1T-TiS2: theory against experiment

Lattice constant a. Calculations give 3.425 Å with r²SCANh, 3.407 Å with DFT-HSE06, 3.416 Å with DFT-PBE, 3.357 Å with HSE06+D3, 3.404 Å with r²SCAN+D3, 3.361 Å with PBE+D3, 3.521 Å with vdW-DF2, 3.412 Å with PBE0, 3.426 Å with DFT-r2SCAN, 3.352 Å with DFT-PBEsol, 3.376 Å with HSEsol, 3.316 Å with DFT (LDA), 3.333 Å with revPBE+D3 and 3.417 Å with optB88-vdW. Experiment gives 3.4 Å (CdI2 type), 3.408 Å (hexagonal layered, powder), 3.41 Å (CdI2 type) and 3.407 Å (hexagonal).

Heat capacity at 300 K. Calculations give 68.1 J/(K mol TiS2) with r²SCAN+rVV10. Experiment gives 67.9 J/(mol K) (heat capacity, 298.15 K), 67.91 J/(mol K) (heat capacity, A (low-temperature solid), 298 K), 67.35 J/(mol K) (heat capacity, 298.15 K, adiabatic calorimetry) and 16.231 cal/(mol K) (heat capacity, α, 298 K).

Bulk modulus. Calculations give 44.09 GPa with r²SCAN+D3(BJ), 51.67 GPa with DFT (LDA), 41.63 GPa with rev-vdW-DF2, 39 GPa with r²SCAN+D4, 42 GPa with r²SCAN+rVV10 and 35.98 GPa with vdW-DF2. Experiment gives 45.9 GPa (by x-ray diffraction under pressure).